Calculated properties

Fe5O8 in Cc, #9 | r2SCAN+U | bulk modulus K 167 GPa
Hg4CdS5 in P3m1, #156, (11-20) face | HSE06, as a correction to r2SCAN+rVV10 | surface ionisation energy (IE) of the most stable crystal face calculated with HSE06 5.68 eV | surface electron affinity (EA) from the HSE06 hybrid functional 4.98 eV
KZn4Sb3O12 in R3, #146, free holes | r2SCAN+SOC (remark: The holes are so heavy that they may hop rather than move in bands, which the calculation assumes) | Seebeck coefficient (1e+18 cm⁻³ doping, 300 K) 805 μV K⁻¹ | Seebeck coefficient (1e+19 cm⁻³ doping, 300 K) 606 μV K⁻¹ | Seebeck coefficient (1e+20 cm⁻³ doping, 300 K) 408 μV K⁻¹ | Seebeck coefficient (1e+21 cm⁻³ doping, 300 K) 212 μV K⁻¹
CuAu2Zn4 in R-3m, #166 | DFT-r2SCAN | wavelength of the dip in reflectivity 410 nm | reflectance at the dip minimum 42 %
rocksalt lead selenide in Fm-3m, #225, Br replacing Se, in the growth that favours it most | r2SCAN+rVV10 with HSE06 band edges (remark: further charges may be stable) | defect formation energy E^f for a mid-gap Fermi level -0.08 eV
BeB2C2 in P-3m1, #164 | DFT-r2SCAN | net magnetization 0.00 Bohr magnetons per atom
B2 TiRu in Pm-3m | DFT-PBEsol | ΔH_f -0.75 eV/atom; vs experiment: formation enthalpy -154 kJ/mol (by calorimetry)
Ba2Mg2SnSi in P4mm | DFT-r2SCAN | real part ε_1 of the complex permittivity for 633 nm light 14 | imaginary dielectric function ε_2(633 nm) 23
Mg5MnSe6 in C2/m, #12 | DFT-r2SCAN | average frequency weighted by the Mg partial VDOS 200 cm-1 | average frequency weighted by the Mn partial VDOS 126 cm-1 | average frequency weighted by the Se partial VDOS 132 cm-1
LaNi2Ge in Pmma, #51 | DFT-r2SCAN | Fermi-level DOS projected onto La 5d orbitals (per eV per La atom) 0.66 | Fermi-level DOS projected onto La 4f orbitals (per eV per La atom) 0.10 | Fermi-level DOS projected onto Ni 3d orbitals (per eV per Ni atom) 0.74 | Fermi-level DOS projected onto Ge 4s orbitals (per eV per Ge atom) 0.028 | Fermi-level DOS projected onto Ge 4p orbitals (per eV per Ge atom) 0.62
CsSrP in P4/nmm, #129 | DFT-r2SCAN | ΔH_f -0.91 eV/atom
CoPdNi2 in P4/mmm, #123 | r2SCAN+rVV10 | calculated bandgap 0.00 eV
Pd5Al in P-62m, #189 | DFT-r2SCAN | cell volume per atom 14.7 Å^3/atom
AlPuO3 in Pm-3m, #221 | DFT-r2SCAN | net magnetization 0.00 Bohr magnetons per atom
Cu2ZrTe3 in C2/m, #12, free holes | HSE06+SOC | Seebeck coefficient (1e+18 cm⁻³ doping, 600 K) 58 μV K⁻¹ | Seebeck coefficient (1e+19 cm⁻³ doping, 600 K) 170 μV K⁻¹ | Seebeck coefficient (1e+20 cm⁻³ doping, 600 K) 109 μV K⁻¹
BiY0.75Al0.25O3/KTaO3 heterostructure on a (001) LaScO3 substrate | a dielectric-dependent hybrid+SOC (remark: this method failed a lab check: barrier for electrons) | conduction band discontinuity ΔE_c (positive if higher in KTaO3) -0.716 eV
Sb2AsSe2 in C2/m, #12 | HSE06+SOC | Seebeck coeff. (intrinsic, 3rd most conductive direction, 300 K) 214 μV K⁻¹ | Seebeck coeff. (intrinsic, 3rd most conductive direction, 600 K) 199 μV K⁻¹ | Seebeck coeff. (intrinsic, 3rd most conductive direction, 900 K) 212 μV K⁻¹
Mn2AuI8 in C2/m, #12 | r2SCAN+U+rVV10 | density of states at the Fermi level 0.20 per eV per atom
Au4GaGe in P2/m, #10 | DFT-r2SCAN | elastic stiffness C11 95.7 GPa | elastic stiffness C12 83.5 GPa | elastic stiffness C13 105 GPa | elastic stiffness C22 109 GPa | elastic stiffness C23 94.7 GPa | elastic stiffness C33 217 GPa
AgSe in I4/m, #87, +2.4% uniaxial strain along [001] | TASK | density of states N(E) averaged over approximately E_F ± 0.2 eV 0.328 states/eV per atom
K6Hg2O in Fm-3m | DFT-r2SCAN | cell volume per atom 39.2 Å^3/atom
Ta3Zn3N in Fd-3m | DFT-r2SCAN | ħω_p (intraband, unscreened) 2.17 eV | energy of the lowest plasmon mode 18.13 eV | total solar absorptance of an opaque surface 46 % | T_vis of a 10 nm film 26 % | mean imaginary part of the interband dielectric function from 800 to 2500 nm 38
Ba2LaTe3 in P-3m1, #164 | r2SCAN+rVV10 | mean Bader effective charge Q_B of Ba 1.35 e | mean Bader effective charge Q_B of La 1.61 e | mean Bader effective charge Q_B of Te -1.43 e
SnSiTe3 in P-1, #2, Sb replacing Sn, 1 in 6 | PET-OMat-S (machine-learned potential) | substitutional energy 0.33 eV
FeAuI4 in I-4 | r2SCAN+U+rVV10 | cell volume per atom 36.5 Å^3/atom
Co2Ni2Pt3 in C2/m | DFT-r2SCAN | N(E_F) including spin-orbit coupling 0.89 per eV per atom | cohesive energy E_c including the spin-orbit interaction 4.87 eV/atom
Cs2AuCl in P4/mmm, #123 | DFT-PBEsol (remark: without LO-TO splitting) | highest optical phonon frequency at Γ 112 cm-1
Ba5Bi3 in P63/mcm | r2SCAN+rVV10, quasi-harmonic to first order | constant-volume thermal pressure coefficient at 300 K from the r2SCAN functional 1.39 MPa/K | mode-averaged Grüneisen parameter at 300 K calculated with the r²SCAN functional 1.50 | average linear CTE at 300 K (r2SCAN) 18.8 ×10⁻⁶ K⁻¹
α-sodium manganese dioxide | r2SCAN+U | ΔH_f -2.05 eV/atom
SrLa5In4 in P4/mmm, #123 | DFT-r2SCAN | La–In nearest-neighbor distance 3.35 angstrom | nearest-neighbour Sr–Sr distance 3.93 angstrom
Cs2CdSn3Se8 in P212121, #19, Se vacancy, site 4a at 0.03 0.87 0.46, in the growth that favours it most | r2SCAN+rVV10 with HSE06 band edges (remark: further charges may be stable) | defect formation energy E^f for a mid-gap Fermi level 0.71 eV
CaGeTe2 in Fd-3m, #227 | PET-OMAD-S (machine-learned potential) | S-wave velocity of the polycrystalline material 2.292 km s⁻¹ | elastic-constant Debye temperature T_D 246.4 K